## YScTl2S4 in #10
r2SCAN results
CBM effective mass: 0.79 m₀

## defect-spinel aluminum sulfide, P dopant on a S site, 16h site at (0, 0.02, 0.41)
r²SCAN with HSE06 band edges results
remark: further charges may be stable
charge-state transition level (0/−1) referenced to the VBM: 0.68 eV
charge-state transition level (0/−1) under the CBM: 1.91 eV

## CaFeOS in #186
r2SCAN results
mean Bader charge on calcium atoms: 1.56 e
mean Bader charge on iron atoms: 1.10 e
mean Bader charge on oxygen atoms: -1.40 e
mean Bader charge on sulfur atoms: -1.26 e

## Sb0.36S0.31Ge0.22Se0.11 glass
r2SCAN results
remark: a learned potential made the glass
static dielectric constant ε_0: 21.3

## TiMnCo2Rh2Al2 in #115
r²SCAN+SOC results
magnetocrystalline anisotropy constant: 0.10 MJ/m³
E_MCA: 0.022 meV per magnetic atom
μ₀H_a: 0.46 T
magnetic hardness parameter: 0.64
BH_max limit: 63 kJ/m³
spin contribution to the magnetization: 0.56 T

## Rh3InBi2 in P6/mmm
r²SCAN+rVV10 results
shear modulus μ: 51 GPa
E: 135 GPa

## CaAg4In4 in #87
r2SCAN results
ε″ (interband, 0.5 eV): 66
ε″ (interband, 0.75 eV): 50
ε″ (interband, 1 eV): 53
ε″ (interband, 1.25 eV): 41
ε″ (interband, 1.5 eV): 35
ε″ (interband, 2 eV): 28

## Sr2ZnS3 in #62, electrons in the conduction band
r²SCAN+SOC results
thermoelectric power at 900 K and a carrier density of 1e+18 cm⁻³: -567 μV K⁻¹
thermoelectric power at 900 K and a carrier density of 1e+19 cm⁻³: -370 μV K⁻¹
thermoelectric power at 900 K and a carrier density of 1e+20 cm⁻³: -187 μV K⁻¹
thermoelectric power at 900 K and a carrier density of 1e+21 cm⁻³: -73 μV K⁻¹

## Hf6TiIn in #123
r2SCAN results
calculated band gap with SOC: 0.00 eV

## defect zincblende Si3P4
r2SCAN results
remark: without LO-TO splitting
highest Γ-point phonon frequency: 516 1/cm
experimental value: Si3P4 (P-43m): highest zone-centre phonon = 494 cm⁻¹ (nanostructure, infrared absorption)

## RbHg5Br11 in #12
r²SCAN+rVV10 results
effective hole mass for density of states calculations: 7.2 m₀
effective density of states in the valence band at 300 K: 4.8e+20 cm⁻³
energy spacing of the two uppermost valence bands: 0.00 eV

## α-quartz silica, at 300 kelvin
r2SCAN results
frequency at which the normalised accumulated lattice thermal conductivity reaches 50%: 99 1/cm
frequency at which the normalised accumulated lattice thermal conductivity reaches 90%: 373 1/cm

## Gd2RuO6 in #15
r²SCAN shifted to the HSE06 gap results
refractive index for 589 nm light polarised at an angle of 6° to the b-axis: 2.44
refractive index (589 nm, 11° from c): 2.53
principal refractive index at 589 nm (28° from a): 2.64

## Mn2PtGa in #123
r²SCAN+SOC results
magnetocrystalline anisotropy constant: 9.72 MJ/m³
E_MCA: 1.8 meV per magnetic atom

## Ni2MnSbO6 in P1
r²SCAN+U results
effective hole mass 21° away from the [1−10] direction: 2.2 m₀
effective hole mass 5° away from the [11−1] direction: 4.9 m₀
hole band mass in a direction inclined at 22° to [001]: 6.4 m₀

## Ba2Ca in #166
r2SCAN results
logarithmic derivative of the magnetic moment with respect to volume: 0.63
K: 9.7 GPa